Task: estimate the r2SCAN+rVV10 result for SnInCsBr4 (I4mm).
Answer: electron DOS mass m_de 1.0 m_e, conduction-band effective DOS at 300 K 2.6e+19 per cm³, spacing of the two lowest CBs 0.00 eV, m_h* 0.17 m_e, hole density-of-states effective mass 0.61 m_e and effective density of states in the valence band at 300 K 1.2e+19 per cm³

Task: estimate the r2SCAN meta-GGA result for MgSiB (R3m).
Answer: electric field gradient V_zz at Mg -0.74 ×10²¹ V/m², (V_xx − V_yy)/V_zz at the Mg site 0.01, Mg quadrupolar coupling constant C_Q (absolute value) 3.58 MHz, maximum magnesium nuclear quadrupole resonance (NQR) frequency 1.07 MHz, electric field gradient V_zz at Si 2.71 ×10²¹ V/m² and (V_xx − V_yy)/V_zz at the Si site 0.00

Task: estimate the HSE06 hybrid DFT result for tetragonal MoO2.
Answer: D(E) averaged from about 0.2 eV below to about 0.2 eV above E_F 0.081 states/eV per atom, spin polarisation near the Fermi level 100 % and highest spin magnetic moment among all atomic sites 1.378 Bohr magnetons

Task: estimate the GLLB-SC result for Zn2SrF6 (C2/m).
Answer: theoretical band gap 8.3 eV

Task: estimate the r2SCAN meta-GGA result for RhEuSi3 (I4mm).
Answer: B_0 114 GPa

Q: What does AM05 give for LiCu2TaSeS3 (Ima2) (remark: doubtful: it includes the strain energy of another functional's geometry)?
A: The E_form is -0.8 eV/atom.

Task: estimate the r2SCAN meta-GGA result for TiTa2Mg (P4/mmm).
Answer: lowest zone-center optical phonon frequency (negative if imaginary) 66.18 cm-1

Q: What does r2SCAN+U give for Mn2Li3Cl8 (C2/m)?
A: The magnetic moment per atom is 0.7 μB/atom.

Q: What does r2SCAN+U give for IrFeTlO6 (P312)?
A: The electric field gradient V_zz at Tl is 4.08 ×10²¹ V/m², the (V_xx − V_yy)/V_zz at the Tl site is 0.49, the electric field gradient V_zz at Fe is 2.01 ×10²¹ V/m², the (V_xx − V_yy)/V_zz at the Fe site is 0.23, the electric field gradient V_zz at O is 7.56 ×10²¹ V/m² and the (V_xx − V_yy)/V_zz at the O site is 0.77.

Q: What does DFT (PBE) give for cubic CoKF3?
A: The spin contribution to the Co magnetic moment is 2.49 Bohr magnetons.
Experiment gives it an ordered moment of 3.3 μB (perovskite, for Co).

Task: estimate the r2SCAN+SOC result for Ag2Pd3 (P4/mmm) ((001)-plane biaxial strain: +2%, cell clamped out of plane).
Answer: D(E) averaged from about 0.2 eV below to about 0.2 eV above E_F 0.776 states/eV per atom

Task: estimate the r2SCAN meta-GGA result for CaPt2O5 (P-1) (no spin).
Answer: density 7.98 g/cm3 and E_coh 4.78 eV/atom

Task: estimate the r2SCAN meta-GGA result for Zr3Pd3In2Al (Amm2).
Answer: DOS(E_F) 0.33 per eV per atom

Q: What does HSE06 hybrid DFT give for niobium replacing titanium neighboring magnesium replacing titanium (Nb_Ti–Mg_Ti) in rutile TiO2 (remark: sensitive to the host's soft mode)?
A: The E_b (isolated defects minus complex) for E_F = E_v + E_g/2 is 0.05 eV, the E_b (isolated defects minus complex) for Fermi level at the host's own trapped electron's level is -0.07 eV and the E_b (isolated defects minus complex) for neutral pair from neutral constituents is 2.66 eV.

Q: What does DFT (PBEsol) give for PtIrBaS4O2 (C2) (remark: doubtful: the cell and its end members may not have kept one structure)?
A: The E_mix (ref. BaIrPtO6 and BaIrPtS6, both P312) is -5.226 meV per atom.

Q: What does revTPSS give for hexagonal P4O10 (R3c)?
A: The cell volume per atom is 19 Å³ per atom.
Measurements on it find a volume of 14.59 Å³/atom (diffraction).

Task: estimate the r2SCAN+D3(BJ) result for a sheet of CaThI6 (C2/m) (1 layer).
Answer: cleavage energy 0.2 J/m²

Task: estimate the r2SCAN meta-GGA result for Sc2Ba3O5Te (P4/mmm) (T = 600 K).
Answer: cubic anharmonicity of the forces at classical thermal amplitudes as a percentage of the harmonic term 21, % of heat-carrying phonon scattering from 4ph processes 18 and percentage of lattice thermal conductivity from wave-like tunnelling 16

Q: What does HSE06 hybrid DFT give for the Cu2BaO3(101) surface (Cmmm) (terminated by Cu2BaO3 over Cu2BaO3, from the bulk band edges)?
A: The surface IP is 4.4 eV.

Task: estimate the r2SCANh result for Sn8Zn16O31Se (Cm).
Answer: theoretical band gap 1.8 eV

Q: What does r2SCAN+rVV10 give for scandium trialuminide (111) deposited on V-terminated aluminium diboride-structured vanadium diboride (0001)?
A: The interfacial cleavage energy is 4.02 J/m², the W_adh (upper limit 2 × metal surface energy) is 3.00 J/m², the contact angle θ is 0 degrees and the equilibrium interface separation d_eq is 2.17 Å.

Task: estimate the r2SCAN + spin-orbit coupling result for CoFe7 (Immm).
Answer: Co orbital magnetic moment (spin quantization axis along a) 0.064 Bohr magnetons and Co orbital magnetic moment (spin quantization axis along b) 0.061 Bohr magnetons

Task: estimate the DFT (PBEsol) result for EuMnSbF (Pmmn).
Answer: lowest zone-center optical phonon frequency (negative if imaginary) 59.24 cm-1

Q: What does r2SCAN meta-GGA give for the 193Ir Mössbauer spectrum of Mg4RhIrSn2 (P-6m2)?
A: The Ir isomer shift relative to Ir metal is 0.01 mm/s.